First-principles data

Within r2SCAN with HSE06 band edges, a H interstitial in BaSbO(BO3) (space group Pnma) (growth conditions giving the lowest defect formation energy) is found to have a formation energy with the Fermi level at midgap of 0.59 eV.

The 119Sn Mössbauer spectrum of SnTaTe2 (space group P-6m2) was studied in r2SCAN+rVV10, where its Sn Mössbauer shift δ (w.r.t. CaSnO3 or SnO2) equals 3.16 mm/s, its QS(Sn) equals -0.92 mm/s, its principal component of the electric field gradient at the tin site equals 11.1 ×10²¹ V/m² and its asymmetry parameter of the electric field gradient at Sn equals 0.00.

AgP15 (space group P-1) was studied in r2SCAN+rVV10, where its rate of change of the band gap with pressure equals -184 meV/GPa, its theoretical ∂E_g/∂(ln V) equals 4.11 eV, its theoretical slope of the minimum direct gap vs. ln(V/V_0) equals 3.41 eV and its bulk modulus equals 22.3 GPa.

Y2NiAu3 (space group Pmm2) was studied in r²SCAN, where its average volume of yttrium atoms by Bader partitioning equals 15.2 Å^3, its average volume of nickel atoms by Bader partitioning equals 17.2 Å^3 and its average volume of gold atoms by Bader partitioning equals 25.8 Å^3.

Within r2SCAN with HSE06 band edges, a missing La atom in SrLaGaO4 (strontium lanthanum gallate) (space group I4mm) is found to have an unpaired-electron count n_unp at a net charge of +1 of 2, an unpaired-electron count n_unp at a net charge of 0 of 1, an unpaired-electron count n_unp at a net charge of -1 of 0.00, an unpaired-electron count n_unp at a net charge of -2 of 1 and an unpaired-electron count n_unp at a net charge of -3 of 0.00.

Within r2SCAN+rVV10, Tl2AuAsSe4 (space group C2) is found to have an energy above the convex hull of 67 meV/atom, an energy of cohesion of 3.00 eV atom⁻¹, a ρ of 7.26 g cm⁻³ and a formation energy with SOC of -0.158 eV atom⁻¹.

Sr3Cu11 (space group Immm) was studied in r²SCAN, where its D(E_F) equals 0.34 per eV per atom.

Within r2SCAN+rVV10, Gd2TeSe2 (space group Immm) is found to have a mean atomic spin moment of gadolinium including its induced spin density of 7 Bohr magnetons.

Within r2SCAN+rVV10, ZrSeS2 (space group P21/m) (at 300 K) is found to have a frequency ω at which the normalized cumulative κ_L of 100 nm grains reaches 50% of 82 cm^-1 and a frequency ω at which the normalized cumulative κ_L of 100 nm grains reaches 90% of 178 cm^-1.

K2Be(SO4)2·2H2O (space group P2_1/c) was studied in r²SCAN, where its density-of-states mass of conduction electrons equals 0.56 m₀, its effective density of states for electrons at room temperature equals 1.1e+19 per cm³, its E_CB2 − E_CB1 equals 0.90 eV, its density of states effective mass of holes equals 32 m₀, its hole effective density of states (Nv) at room temperature equals 4.5e+21 per cm³ and its ΔE(VB1–VB2) equals 0.00 eV.

Within r2SCAN+rVV10, MgGeO3 (magnesium metagermanate) (space group P2_1/m) is found to have an effective mass of electrons of 0.39 m₀.

Within r2SCAN shifted to the HSE06 gap + SOC, Cs2NaLuBi2 (space group Ibam) is found to have a refractive index for 589 nm light polarised parallel to the a-axis of 3.45, a b-axis refractive index at 589 nm of 3.47 and a refractive index n in the crystallographic c direction at λ = 589 nm of 3.93.

CsTlSbF5 (space group Cmcm) was studied in r2SCAN shifted to the HSE06 gap, where its zero-frequency electronic refractive index equals 1.68, its ε_inf equals 2.82, its RI at 589 nm equals 1.71, its optical anisotropy Δn in the long-wavelength limit equals 0.043, its birefringence at a wavelength of 589 nm equals 0.044 and its reciprocal dispersive power equals 36.

W4MoCr5 (space group P4/mmm) was studied in r²SCAN, where its optical absorption per unit volume of a small spherical particle in water between 400 and 700 nm equals 8.3 μm²/μm³ and its optical absorption per unit volume of a small spherical particle in water between 700 and 1350 nm equals 3.4 μm²/μm³.

SrRh2GaSi (space group P4/nmm) was studied in r²SCAN, where its optical absorption per unit volume of a small spherical particle in water between 400 and 700 nm equals 21 μm²/μm³ and its optical absorption per unit volume of a small spherical particle in water between 700 and 1350 nm equals 4.7 μm²/μm³.

The (0 1 0) face of CoNi2Te2 (space group Ibam) (film thickness 5.2 Å) was studied in MACE-MPA-0 (machine-learned potential), where its γ_surf equals 0.13 J/m².

C15H11Cl2NO2 (space group P-1) was studied in r2SCAN+rVV10 shifted to the HSE06 gap, where its n (λ = 589 nm, E at 23° to c) equals 1.64, its RI at 589 nm (almost normal to the bc plane) equals 1.98 and its RI at 589 nm (vibration direction 29° from b) equals 2.04.

BaZnP2O7 (barium zinc pyrophosphate) (space group P-1) was studied in PBE+D3, where its static k value equals 9.6.

Within r2SCAN+rVV10, amorphous ZrO2-TiO2-Nb2O5-TeO2 (molar ratio 66:8.2:3.1:22.7) (remark: a learned potential made the glass) is found to have a mass density of 5.29 g cm⁻³.

Ba2Ti4O9F2 (space group C2/m) was studied in r²SCAN, where its average on-site force constant of Ba equals 114 N/m, its average on-site force constant of Ti equals 352 N/m, its average on-site force constant of O equals 201 N/m and its average on-site force constant of F equals 85 N/m.

Within GGA-PBEsol, MnCoSi (space group Cm) (remark: not the ground state; doubtful) is found to have an average DOS within approximately ±0.4 eV of the Fermi level of 0.751 states/eV per atom and a largest on-site spin moment of 2.612 Bohr magnetons. In experiments on MnCoSi (Pnma), the ordered moment is 2.2 μB (for Mn, roughly, in the non-collinear state).

Au2Cu2AlIn3Te8 (space group C2) was studied in PET-OMat-S (machine-learned potential), where its V/N equals 31.9 Å³ per atom.

Within SG4, Be2SeTe (space group P-4m2) is found to have a mean electronic dielectric constant ε_∞ of 7.075, a static refractive index n(0) averaged over directions of 2.660 and a birefringence Δn (n_e − n_o) of 0.002.

Free carriers (electrons) in Hg4Te2SeS (space group I-42m) was studied in r2SCAN + SOC (remark: The undoped crystal's own electrons and holes change the coefficient by 10 μV/K or more up to 10¹⁸ per cm³ at 300 K, up to 10¹⁹ at 600 K and up to 10¹⁹ at 900 K, and the second set's often at heavier doping and lower temperature too. Those values hang on the gap, and on giving electrons and holes the same relaxation time. r2SCAN usually makes a gap too narrow. HSE06 gives these bands no gap), where its maximum power factor per unit relaxation time (PF/τ) at room temperature equals 1.5 ×10¹⁰ W/(m K² s), its maximum power factor per unit relaxation time (PF/τ) at 600 K equals 3.6 ×10¹⁰ W/(m K² s) and its maximum power factor per unit relaxation time (PF/τ) at 900 K equals 8.9 ×10¹⁰ W/(m K² s).

Within GGA-PBE, zincospiroffite (Zn2Te3O8) is found to have a static k value of 19.2. In the lab, it shows a static permittivity of 16.2 (monoclinic, ceramic, microwave).

Within r²SCAN, Ti6Al2As (space group P-62m) (on the lattice of Ti6Ga2As) is found to have a phonon-limited in-plane resistivity ρ_ab at room temperature of 152.2 μΩ cm, a phonon resistivity ρ_ph parallel to c at room temperature of 23.61 μΩ cm, an electron-phonon coupling constant λ of 0.489 and an average distance an electron travels between collisions at room temperature of 3.027 nm.

Within HSE, NbVB2 (space group Amm2) is found to have a B_0 of 290 GPa.

C at the P position in BeCdSi2P4 (space group I-4) (growth conditions giving the lowest defect formation energy) was studied in r2SCAN with HSE06 band edges, where its formation energy with the Fermi level at midgap equals 1.76 eV.

Within PBEsol+D3, K2CdGeSe4 (space group I-4) (remark: doubtful: it relaxed to a cell whose proportions differ from the given one's by over 8%) is found to have a hole effective mass m_h* harmonically averaged over directions of 0.534 m₀.

the silver(001)–M′-fergusonite-structured yttrium tantalate (010) interface was studied in r2SCAN+rVV10, where its film–substrate separation equals 2.32 Å.

In2AlP2As (space group I-4m2) (-1.6% (001) biaxial strain) was studied in M06-SX, where its theoretical smallest valence-to-conduction band gap at the same k-point equals 1.865 eV.

Within r²SCAN, PdAg2Au9 (space group P4/mmm) is found to have a nearest-neighbour spacing d(Au–Au) of 2.87 Å, a minimum palladium–gold bond distance d_min of 2.87 Å and a minimum silver–gold bond distance d_min of 2.90 Å.